First-principles data

formula	space group	system	functional	remark	result	expt.
Ni3Ir	Pnma	-	r2SCAN	metallic, and in good metals electrons carry most of the heat	bulk-to-shear modulus ratio 2.22; vl 5.47 km s⁻¹; transverse elastic wave velocity vt 2.90 km s⁻¹; average sound velocity 3.24 km s⁻¹; Debye characteristic temperature 426 K; κ_min 1.2 W m⁻¹ K⁻¹	-
monoclinic dicopper hydroxide phosphate (Cu2(PO4)(OH))	P2_1/c	-	r²SCAN shifted to the HSE06 gap	-	static refractive index n(0) 1.78; high-frequency dielectric constant 3.17; index of refraction n for 589 nm light 1.83; long-wavelength refractive-index anisotropy 0.106; Δn at 589 nm 0.126; constringence 20	-
rhombohedral Mn3NiCu2O8	R-3m	-	r²SCAN+U	-	mean onsite force constant of the copper atoms 99 N/m; mean onsite force constant of the nickel atoms 229 N/m; mean onsite force constant of the manganese atoms 379 N/m; mean onsite force constant of the oxygen atoms 189 N/m	-
monoclinic Hg2Cd2Mg2Te3S3	C2	-	PBEsol	-	ΔHf -0.58 eV/atom	-
tetragonal Nb2Ta5	I4/mmm	-	PBEsol+DMFT	-	largest persistent d-electron local moment in the paramagnet 0.158 μ_B; largest unscreened (instantaneous) d-shell local moment 1.739 μ_B; mass enhancement m*/m 1.035	-
monoclinic Sr3Ge2P4	P2_1/c	-	r²SCAN+rVV10	-	density 3.90 g cm⁻³; formation energy with respect to competing phases -55 meV per atom; energy of cohesion 4.09 eV/atom	-
tetragonal Ag4Mg3Sc	P4/mmm	-	r2SCAN	metallic, and in good metals electrons carry most of the heat	electron thermal conductivity ke at 300 K (WF law) 67 W m⁻¹ K⁻¹; bulk-to-shear modulus ratio 2.24; vl 4.38 km s⁻¹; transverse elastic wave velocity vt 2.32 km s⁻¹; average sound velocity 2.59 km s⁻¹; Debye characteristic temperature 292 K; κ_min 0.72 W m⁻¹ K⁻¹	-
Au6BSn2	Fm-3m	-	GAM	-	lowest zone-center optical phonon frequency (negative if imaginary) 44.03 cm-1	-
tetragonal yttrium tetraboride (YB4)	P4/mbm	calculated at 300 K	r2SCAN	-	cubic force at classical thermal amplitudes (% of harmonic) 13; percentage contribution of four-phonon processes to the scattering of heat-carrying phonons 3; coherences' conductivity κC as a percentage of total lattice thermal conductivity 1	-
Ti2SnTaO8	Cmmm	-	r²SCAN+U	-	net spin moment 0.00 Bohr magnetons per atom	-
monoclinic Tl4GeS4	Cc	free holes	HSE06+SOC	-	maximum PF/τ at 300 K 12 ×10¹⁰ W/(m K² s); maximum PF/τ at 600 K 17 ×10¹⁰ W/(m K² s); maximum PF/τ at 900 K 19 ×10¹⁰ W/(m K² s)	-
pyrite-type plumbic oxide	-	-	r2SCAN	-	ΔHf -0.92 eV/atom	PbO2 (rutile, P42/mnm): formation enthalpy -277 kJ/mol (298 K)
CuAlS0.75Se1.25	I-42d	chemically disordered alloy	HSE06	-	calculated band-gap energy (incl. SOC) 2.56 eV; calculated band gap bowing parameter 0.17 eV	-
hexagonal ZnCdRb2Sb2	P-6m2	-	BEEF-vdW	-	C44 9.36 GPa; Voigt-Reuss-Hill Poisson ratio ν_VRH 0.233; longitudinal sound velocity vl (polycrystalline) 2.975 km s⁻¹; aggregate shear-wave velocity VS 1.755 km s⁻¹; Debye temperature derived from elastic moduli 171.7 K	-
Cd0.125Mg0.875S0.9375Se0.0625/Al0.1875Ga0.8125As0.75P0.25 heterostructure grown on GaAs(110)	-	-	HSE06+SOC	-	VBM of Cd0.125Mg0.875S0.9375Se0.0625 relative to Al0.1875Ga0.8125As0.75P0.25 -2.140 eV; calculated energy gap of Cd0.125Mg0.875S0.9375Se0.0625 3.962 eV; calculated energy gap of Al0.1875Ga0.8125As0.75P0.25 1.692 eV	-
trigonal Ba2H3Br	P-3m1	calculated at 300 K	r2SCAN	-	frequency below which phonons contribute 50% of κL 57 cm-1; frequency below which phonons contribute 90% of κL 95 cm-1	-
monoclinic GdSbO4	P2_1/c	-	r²SCAN shifted to the HSE06 gap	-	static refractive index n(0) 1.97; high-frequency dielectric constant 3.90; index of refraction n for 589 nm light 2.01; long-wavelength refractive-index anisotropy 0.043; Δn at 589 nm 0.044; constringence 38	-
monoclinic Sn2TeSe4S2	C2	-	LDA	doubtful: it includes the strain energy of another functional's geometry	ΔHf -0.26 eV/atom	-
tetragonal ZnRh5W4	P4/mmm	-	r2SCAN	-	imaginary part of the interband dielectric function at 0.5 eV 38; imaginary part of the interband dielectric function at 0.75 eV 27; imaginary part of the interband dielectric function at 1 eV 26; imaginary part of the interband dielectric function at 1.25 eV 31; imaginary part of the interband dielectric function at 1.5 eV 35; imaginary part of the interband dielectric function at 2 eV 36	-
Mg2ZrIr3	Cmmm	(010) surface, 13.4 Å film	optB88-vdW	-	work function 4.77 eV	-
hexagonal lithium monoboride (LiB)	P6_3/mmc	-	HSE06	-	lowest zone-center optical phonon frequency (negative if imaginary) 101.3 cm-1	-
tetragonal ordered Sn0.5Ge0.25Si0.25	I-42d	-	HSE06	-	calculated bandgap energy 0.61 eV	-
Mo0.25W0.75Se2/SnSb2Te4 vdW heterojunction	-	-	r²SCAN+rVV10	-	binding energy per unit area 15.7 meV/Å²; vdW gap width 3.62 angstrom; interface dipole potential step -0.00312 eV	-
chalcopyrite CuGaS2	I-42d	-	HSE06	-	calculated bandgap energy 2.15 eV	band gap 2.53 eV (with an exciton binding energy of 29 meV added, extrapolated to 0 K, by photoluminescence, on a single crystal)